Computed values

With r2SCAN with spin–orbit coupling, we obtain for CB electrons in monoclinic TeO₃ in C2/m, #12 a Seebeck coefficient α for a doping density of 1e+18/cm³ at 600 K of -488 uV/K, a Seebeck coefficient α for a doping density of 1e+19/cm³ at 600 K of -293 uV/K and a Seebeck coefficient α for a doping density of 1e+20/cm³ at 600 K of -121 uV/K.
Calculations on RhCu in Pmmn with r²SCAN yield an ε′(633 nm) of -16 and an ε_2 at 633 nm of 28.
With RPA@r2SCAN, we obtain for trigonal KSbS₂ in P-3m1, #164 a formation energy from the elements of -0.80 eV per atom.
Calculations on AgSbSe2 in C2/c with r²SCAN yield an incompressibility of 37 GPa.
Calculations on orthorhombic Al₈AsPS₄ in Amm2, #38 with vdW-DF-C09 yield a D(E) averaged from about 0.4 eV below to about 0.4 eV above E_F of 0.237 states/eV per atom.
With r²SCAN, we obtain for tetragonal Fe₂Mo₂Y in I4/mmm, #139 an imaginary part of the dielectric constant due to interband transitions at 0.5 eV of 53, an imaginary part of the dielectric constant due to interband transitions at 0.75 eV of 43, an imaginary part of the dielectric constant due to interband transitions at 1 eV of 30, an imaginary part of the dielectric constant due to interband transitions at 1.25 eV of 32, an imaginary part of the dielectric constant due to interband transitions at 1.5 eV of 27 and an imaginary part of the dielectric constant due to interband transitions at 2 eV of 28.
Calculations on LaCo4B4 in P42/n with r²SCAN yield a Poisson ratio of 0.27, a crystallographic density D_x of 7.33 g/cm^3, a bulk modulus −V(∂P/∂V) of 216 GPa and an elastic anisotropy index Aᵁ of 0.21.
With HSE06, we obtain for monoclinic Al₃NpB₄O₁₂ in C2, #5 a calculated E_gap of 3.88 eV.
Calculations on monoclinic ThBaK₂O₄ in P2/m, #10 with r²SCAN yield a ΔE_hull of 28 meV atom⁻¹, an energy of cohesion of 5.40 eV per atom, a crystallographic density D_x of 5.43 g/cm^3 and a SOC-corrected formation energy of -2.772 eV per atom. In the lab, ThBaK2O4 (disordered NaCl type, Fm-3m) shows a density of 5.43 g/cm³ (experimental density).
With GGA-PBEsol, we obtain for orthorhombic TlAl₂₃Mn₁₂ in Amm2, #38 (remark: not the ground state) a D(E) averaged from about 0.4 eV below to about 0.4 eV above E_F of 0.544 states/eV per atom, a DOS spin polarization near E_F of -31.36 % and a maximum local spin moment of 1.942 Bohr magnetons.
Calculations on AgInS2 in R-3m with r²SCAN yield a net spin moment of 0.00 Bohr magnetons per atom.
With strained cells' stresses (r2SCAN), we obtain for ZnAl2GeN4 in Pmn21 (temperature: 300, bands: hse06, carriers: electrons, doping: 19) a longitudinal modulus used as AMSET input of 355 GPa.
With GGA-PBEsol, we obtain for monoclinic PbThRbCsS₄ in P2/m, #10 a lowest zone-center optical phonon frequency (negative if imaginary) of 43.03 cm⁻¹.
Calculations on tetragonal Zr₂Mg₂Sc in I4/mmm, #139 with r²SCAN yield an incompressibility of 64 GPa.
Calculations on an oxygen interstitial in tetragonal Sn₂O₅S in P-42₁c, #114 with r2SCAN with HSE06 band edges yield a 0–0 transition energy for hole capture starting from charge state -2 of 2.33 eV, a relaxation energy for hole capture in charge state -2 of 1.60 eV, an emission peak energy for radiative hole capture in charge state -2 of 0.73 eV and a PL band width W(300 K) for hole capture by the -2 state of 0.71 eV.
Calculations on tetragonal In₂La₅Ba in P4/mmm, #123 (spin-orbit: if heavy) with isotropic Eliashberg theory in r2SCAN yield a r2SCAN-based isotropic Migdal–Eliashberg critical temperature corrected for spin-orbit interaction where applicable of 10.9 K.
With r²SCAN, we obtain for a substitutionally disordered alloy of Gd₀.₂₅Y₁.₇₅O₃ in Ia-3, #206 a mixing enthalpy ΔH_mix of 1.2 meV atom⁻¹, an interaction parameter Ω of 0.027 eV per shared site, a net magnetic spin moment μ_spin of 0.00 Bohr magnetons per atom, a crystallographic density D_x of 5.37 g/cm^3 and a deviation from Vegard's law, (V − V_Vegard)/V_Vegard of 0.0 %.
With r²SCAN, we obtain for CdNpF6 in R-3 a ΔE_hull of 54 meV atom⁻¹, an energy of cohesion of 4.72 eV per atom, a crystallographic density D_x of 5.43 g/cm^3 and a SOC-corrected formation energy of -3.380 eV per atom.
With r²SCAN, we obtain for BaAu5Ga2 in Immm a calculated E_gap of 0.00 eV.
With HSE06 with spin–orbit coupling, we obtain for CB electrons in albite (AlNaSi₃O₈) a maximum power factor per unit relaxation time (PF/τ) at room temperature of 2.9 ×10¹⁰ W/(m K² s), a maximum power factor per unit relaxation time (PF/τ) at 600 K of 8.2 ×10¹⁰ W/(m K² s) and a maximum power factor per unit relaxation time (PF/τ) at 900 K of 15 ×10¹⁰ W/(m K² s).
With HSE06, we obtain for a zinc substitutional paired with carbon at an interstitial site in Si (remark: Zn_Si–C_i(0) can rearrange into a lower defect; Zn_Si–C_i(0) has rearranged away from the named sites; the host may rearrange around Zn_Si–C_i(0); Zn_Si–C_i can rearrange into a lower defect) a binding energy E_b for Fermi level in the middle of the gap (energy released on pairing) of 1.48 eV and a binding energy E_b for neutral pair from neutral constituents (energy released on pairing) of 1.74 eV.
With GGA-PBEsol, we obtain for tetragonal zircon BiVO4 in I41/amd (remark: without LO-TO splitting) a highest-frequency Γ mode without LO–TO splitting of 862 cm⁻¹. When BiVO4 (I41/amd) is measured, the highest zone-centre phonon is 858 cm⁻¹ (Raman).
With r²SCAN, we obtain for trigonal GaAl₆ScN₈ in P3m1, #156 a strong optical absorption onset E_onset at 10 μm⁻¹ of 4.360 eV, a reflectance R at λ = 589 nm of 14.45 %, a RI at 589 nm of 2.227, an extinction coefficient at 589 nm of 0.000, a RI at 193 nm of 2.729 and an extinction coefficient at 193 nm of 0.738.
Calculations on Sr3Ga2GeSi in Imm2 with r²SCAN yield a C11 of 119 GPa, a C12 of 16.7 GPa, a C13 of 21.1 GPa, a C22 of 85.8 GPa, a C23 of 23.2 GPa and a C33 of 93.5 GPa.